chalcopyrite copper aluminum ditelluride, uniaxial strain ∥ [001]: -1.5% by B3LYP → theoretical smallest direct gap 2.523 eV; vs measured: unstrained CuAlTe2 (I-42d): band gap = 2.06 eV
orthorhombic CaBi<sub>2</sub> in Cmcm, #63 by r²SCAN+rVV10 → vibrational free energy (50 K) 15 meV/atom, vibrational free energy (100 K) 5 meV/atom, vibrational free energy (200 K) -28 meV/atom, vibrational free energy (298 K) -74 meV/atom, vibrational free energy (600 K) -259 meV/atom, vibrational free energy (1000 K) -563 meV/atom
FrCuBr3 in I4/mmm by r²SCAN+rVV10 → mean electron effective mass 0.31 m_e
trigonal ZnCd<sub>2</sub>S<sub>3</sub> in P-3m1, #164 by DFT (r2SCAN) (remark: without LO-TO splitting) → highest zone-center phonon frequency 290 cm-1
monoclinic Sr<sub>3</sub>Se<sub>8</sub> in P2<sub>1</sub>/c, #14 by r²SCAN+rVV10 → formation energy -1.21 eV/atom
trigonal CsSrNpBr<sub>6</sub> in P-31c, #163 by r²SCAN+U → other spins edge below the valence band top 1.60 eV, other spins edge above the conduction band bottom 0.85 eV
rhombohedral Cr<sub>3</sub>SnS<sub>8</sub> in R-3m, #166 by DFT (r2SCAN) (remark: has imaginary modes) → most imaginary phonon frequency -181 cm-1, highest phonon frequency 329 cm-1
CsRb2ThI8 in P2/m by r²SCAN+rVV10 → electrons per atom (filled shells, Cs 5p) 6.0, band centre from the Fermi level (filled shells, Cs 5p) -8.69 eV, electrons per atom (filled shells, Rb 4p) 6.0, band centre from the Fermi level (filled shells, Rb 4p) -11.20 eV, electrons per atom (filled shells, Th 6d) 2.3, electrons per atom (filled shells, Th 5f) 0.6
defect chalcopyrite ZnGa2Se4 in I-4, on the r2SCAN structure by r²SCAN with independent particles and HSE06's gap, where absorption reaches 1 per μm → theoretical optical gap 2.55 eV; vs measured: band gap = 2.2 eV (defect chalcopyrite, 298 K, approximate)
monoclinic Ti<sub>3</sub>InN in C2/m, #12, (100) surface plane, slab thickness = 4.4 Å by DFT (r2SCAN) → surface energy 1.62 J/m2
orthorhombic RaCe<sub>2</sub>EuO<sub>6</sub> in Pmc2<sub>1</sub>, #26 by DFT (r2SCAN) → magnetisation 0.49 T, spin polarisation at Fermi level 100 %
VNi3 in Pmmn by DFT (r2SCAN) → shear modulus 90 GPa, Young's modulus 240 GPa
orthorhombic Pd<sub>3</sub>Sn<sub>2</sub>Sb in Cmcm, #63 by DFT (r2SCAN) (remark: metallic, and in good metals electrons carry most of the heat) → bulk over shear modulus 3.75, longitudinal sound speed 4.14 km/s, transverse sound speed 1.84 km/s, mean sound speed 2.07 km/s, Debye temperature 227 K, minimum lattice thermal conductivity 0.59 W/(m K)
tetragonal CaPd<sub>5</sub>Au<sub>2</sub> in I4/mmm, #139 by DFT (r2SCAN) → field gradient Vzz (Ca) 0.32 ×10²¹ V/m², field gradient's asymmetry (Ca) 0.00, quadrupole coupling size (Ca) 0.311 MHz, highest NQR line (Ca) 0.067 MHz
rhombohedral Zr<sub>2</sub>ZnC in R-3m, #166 by PET-MAD-S 1.6 (machine-learned potential) → lowest optical phonon at the zone centre (negative if imaginary) 104.0 cm⁻¹
triclinic Li<sub>4</sub>MnNb<sub>2</sub>WO<sub>12</sub> in P1, #1 by r²SCAN+U shifted to the HSE06 gap → refractive index at 589 nm (at 13° from a) 2.41, refractive index at 589 nm (at 44° from c) 2.41, refractive index at 589 nm (at 39° from b) 2.48
magnetoplumbite (lead hexaferrite) by r²SCAN+rVV10 → spin moment of Fe 3.82 μB, spin moment of O 0.42 μB
monoclinic Tb<sub>6</sub>Br<sub>7</sub> in C2/m, #12 by r²SCAN+rVV10 → states at the Fermi level per eV per atom of its element (Tb 5d) 0.55, states at the Fermi level per eV per atom of its element (Br 4p) 0.039
tetragonal Ag<sub>4</sub>Au<sub>2</sub>TaNbS<sub>8</sub> in P-4m2, #115 by PET-MAD-S 1.6 (machine-learned potential) → volume 27.4 Å³/atom
TiSi/Si(111) Schottky junction, with B segregated at the interface by DFT (r2SCAN) → interface energy 1.31 J/m²
Bi<sub>1.75</sub>As<sub>0.25</sub>S<sub>3</sub> in Pnma, #62, statistically disordered mixed crystal by r²SCAN+rVV10 → volume 24.9 Å³/atom
Sr2SbCl in R-3m, (10-14) surface by DFT (r2SCAN) → surface energy 0.35 J/m2
orthorhombic Sr<sub>2</sub>SnTe<sub>4</sub> in Ama2, #40 by r²SCAN+rVV10 → elastic constant (C44) 14.4 GPa, elastic constant (C55) 11.0 GPa, elastic constant (C66) 11.6 GPa
monoclinic W<sub>2</sub>Mo<sub>2</sub>S<sub>2</sub>Te<sub>5</sub>Se in Cm, #8, biaxially strained by +1.5% in the (001) plane by rev-vdW-DF2 → hole mass (harmonic mean over directions) 1.702 m_e, energy relative to the unstrained cell 5.343 meV/atom, mean in-plane stress, positive in tension 2.454 GPa
monoclinic Y<sub>4</sub>N<sub>2</sub>Se<sub>2</sub>S in C2/m, #12 by DFT (r2SCAN) → electronic permittivity 6.18, ionic permittivity 8.47, refractive index 2.49, birefringence 0.101, reflectance below the gap 0.182, electronic polarisability 30.3 Å³ per formula unit
trigonal CsRbZrF<sub>6</sub> in P-31c, #163 by DFT (r2SCAN) → electron density of states mass 0.68 m_e, effective density of conduction states at 300 K 1.4e+19 per cm³, distance to the next conduction band 0.23 eV, hole mass 22 m_e, hole density of states mass 22 m_e, effective density of valence states at 300 K 2.6e+21 per cm³
tetragonal La<sub>5</sub>PdTe<sub>4</sub> in I4/mmm, #139 by r²SCAN+rVV10 → permittivity at 633 nm (ε1) 3.2, permittivity at 633 nm (ε2) 4.4
tetragonal BiSbOS<sub>2</sub> in P4/nmm, #129, P at the S position (P<sub>S</sub>) (1-fold site), with 5% phosphorus by r²SCAN+D3(BJ) → lattice constant a 3.884 Å, lattice constant c 13.78 Å, mean distance from the doped site to its nearest neighbour 2.366 Å, change in volume per atom 0.247 %
rhombohedral La<sub>4</sub>Ag<sub>2</sub>GaAl in R-3m, #166 by DFT (r2SCAN) → net magnetic moment 0.07 μB/atom
monoclinic Sr<sub>5</sub>NpN<sub>5</sub> in C2, #5 by DFT (r2SCAN) → mean Bader basin volume (Sr) 19.6 Å³, mean Bader basin volume (Np) 16.6 Å³, mean Bader basin volume (N) 18.1 Å³
orthorhombic SrTi<sub>3</sub>O<sub>4</sub> in Immm, #71 by r²SCAN+U → theoretical least direct gap 0.63 eV
monoclinic Ag<sub>2</sub>In<sub>2</sub>Te<sub>3</sub>S in C2, #5, holes by HSE06 + spin-orbit coupling → Seebeck coefficient at 300 K (doping 1e+18 per cm³) 411 μV/K, Seebeck coefficient at 300 K (doping 1e+19 per cm³) 231 μV/K, Seebeck coefficient at 300 K (doping 1e+20 per cm³) 110 μV/K, Seebeck coefficient at 300 K (doping 1e+21 per cm³) 38 μV/K